{"formula": "CuMgPd2", "sg": "P4/mmm, no. 123", "xc": "DFT-PBEsol", "bulk modulus K [GPa]": 137}
{"formula": "NpO5SrZn", "sg": "C2/c, no. 15", "xc": "DFT-r2SCAN", "Np spin moment magnitude (with SOC) [μB]": 0.92}
{"formula": "LiAsF6", "sg": "R-3", "case": "Si on As's site", "xc": "DFT-HSE06", "remark": "further charges may be stable", "ε(-1/0) − E_v [eV]": 2.26, "E_c − ε(-1/0) [eV]": 6.11}
{"formula": "Cs2Ge3O9Ti", "sg": "P63/m, no. 176", "expt.": "volume 15.46 Å³/atom (diffraction)", "xc": "r2SCAN+rVV10", "volume per atom [Å³ per atom]": 15}
{"formula": "Zn4TeSe3", "sg": "R3m", "xc": "HSE06 + spin-orbit coupling", "undoped electrical conductivity over relaxation time at 900 K [×10¹⁸ per Ω m s]": 0.0016}
{"formula": "Al4BaBi2O12", "sg": "I4/m, no. 87", "case": "600 K", "xc": "DFT-r2SCAN", "lattice thermal conductivity along the a axis within a single 100 nm grain [W m-1 K-1]": 1.9, "lattice thermal conductivity κ_L of an individual 100 nm crystallite along the b axis [W m-1 K-1]": 1.9, "κ_L along c in a single 100 nm grain [W m-1 K-1]": 2.6}
{"formula": "CsZnI3", "sg": "C2/m", "case": "(001) surface, 12.3 Å film", "xc": "DFT (LDA)", "surface EA [eV]": 2.2}
{"formula": "Li5NbO5", "sg": "C2/m, no. 12", "xc": "DFT-HSE06", "theoretical min. direct gap [eV]": 4.77, "theoretical band-gap energy (incl. SOC) [eV]": 4.63}
{"formula": "La4NiS7", "sg": "C2/m, no. 12", "xc": "DFT-HSE06", "theoretical min. direct gap [eV]": 1.53}
{"formula": "AlCo4Sc5", "sg": "P4/mmm, no. 123", "xc": "DFT-r2SCAN", "volume per atom [Å³ per atom]": 16}
{"formula": "tetragonal strontium magnesium tungstate", "case": "Mn substituting for Mg (MnMg), growth conditions most conducive to defect formation", "xc": "r2SCAN with HSE06 band edges", "remark": "further charges may be stable", "formation energy (charge +2, Fermi level at VBM) [eV]": -5.67, "formation energy (charge +1, Fermi level at VBM) [eV]": -2.96, "formation energy (charge 0, Fermi level at VBM) [eV]": 0.02, "formation energy (charge -1, Fermi level at VBM) [eV]": 5.37}
{"formula": "ordered ScSe0.5S0.5", "sg": "R3m, no. 160", "xc": "PET-OMAD-S (machine-learned potential)", "remark": "without LO-TO splitting", "highest-frequency Γ mode without LO–TO splitting [cm-1]": 306}
{"formula": "Ga4Sn", "sg": "C2/m", "xc": "OFR2", "formation energy from the elements [eV/atom]": 0.1}
{"formula": "amorphous Al2SiO5", "case": "Nb on Al's site, mean over sites", "xc": "DFT-HSE06", "remark": "this method missed its lab check; a learned potential made the glass; HSE06 spreads holes too much in silica", "vertical charge transition level above the VBM, charge +2 to +1 [eV]": 3.78, "unrelaxed charge transition level, energy below E_CBM, +2 → +1 in the +2 geometry [eV]": 1.95, "vertical charge transition level above the VBM, charge +1 to +2 [eV]": 0.73, "unrelaxed charge transition level, energy below E_CBM, +1 → +2 in the +1 geometry [eV]": 5.01, "vertical charge transition level above the VBM, charge +1 to 0 [eV]": 5.07, "unrelaxed charge transition level, energy below E_CBM, +1 → 0 in the +1 geometry [eV]": 0.66}
{"formula": "AsGeTe3", "sg": "P21/m, no. 11", "case": "300 K", "xc": "r2SCAN+rVV10", "median v_g (heat carriers, lowest-κ direction) [km/s]": 0.95, "median lifetime of phonons carrying heat along the worst-conducting direction [ps]": 10}
{"formula": "CaSiZn", "sg": "P63/mmc, no. 194", "xc": "DFT-r2SCAN", "unscreened Drude ħω_p [eV]": 1.56, "unscreened plasma energy (minimum over polarisation directions) [eV]": 1.22, "lowest plasmon frequency [eV]": 13.70, "absorptance averaged over the solar spectrum in the opaque limit [%]": 50, "visible light transmittance of a 10 nm film [%]": 18, "width of the energy range where the principal components of Re ε differ in sign [eV]": 0.00}
{"formula": "BLa2Pd6Sn", "sg": "R-3m, no. 166", "xc": "DFT-r2SCAN", "real part of the dielectric function at 633 nm": 1.4, "dielectric loss factor ε″ at 633 nm wavelength": 15}
{"formula": "Mo substituting for Ni at the NiGe(001)/Ge(001) interface", "case": "sheet concentration of 1.03×10¹⁴ atoms/cm²", "xc": "DFT-r2SCAN", "remark": "the Fermi level reaches a band edge; an idealized interface; this method failed its lab check", "barrier height for electrons (Φ_B,n) [eV]": 0.35, "φ_B,p [eV]": 0.00}
{"formula": "BaCdSb2Sr", "sg": "Cm, no. 8", "xc": "PBEsol+D3(BJ)", "harmonic average of the effective mass of holes over crystal directions [m0]": 0.209, "ΔH_mix relative to Ba2CdSb2 (Cmc21) and Sr2CdSb2 (Cmc21) [meV atom⁻¹]": 5.254}
{"formula": "La2RuCu3", "sg": "Cm", "xc": "DFT-r2SCAN", "plasma energy ħω_p [eV]": 2.47, "r.m.s. Fermi speed [×10⁵ m/s]": 3.33, "ρ_0 × λ [×10⁻¹⁶ Ω m²]": 28.0, "ħω_p,min [eV]": 2.00, "largest principal value of ω_p [eV]": 2.98, "figure of merit ρλ along the optimal transport axis [×10⁻¹⁶ Ω m²]": 19.6}
{"formula": "Bi4CaLa2Y", "sg": "P2/m, no. 10", "xc": "r2SCAN+rVV10", "maximum ρλ over the transport axes [×10⁻¹⁶ Ω m²]": 39.4}
{"formula": "CuPt-ordered InAs0.5P0.5", "sg": "R3m, no. 160", "xc": "r2SCAN+rVV10 shifted to the HSE06 gap", "theoretical E_onset − E_g [eV]": 0.09, "direct absorption edge (α = 10 μm⁻¹) [eV]": 2.32, "coefficient of direct absorption for 589 nm light [per μm]": 7.5, "photovoltaic efficiency limit of a 0.5 μm film from direct optical transitions [%]": 25.0}
{"formula": "CuFeZr2", "sg": "P4/mmm, no. 123", "xc": "DFT-r2SCAN", "zz component of the Zr electric-field-gradient tensor in its principal axis system [×10²¹ V/m²]": 3.20, "Zr quadrupolar asymmetry parameter η_Q": 0.33, "absolute value of the nuclear quadrupole coupling constant of zirconium [MHz]": 13.6, "highest Zr NQR frequency [MHz]": 4.01, "zz component of the Fe electric-field-gradient tensor in its principal axis system [×10²¹ V/m²]": -1.10, "Fe quadrupolar asymmetry parameter η_Q": 0.00}
{"formula": "C10H14O4", "sg": "C2", "xc": "r2SCAN+rVV10", "energy separation ΔE to the next valence band [eV]": 0.02}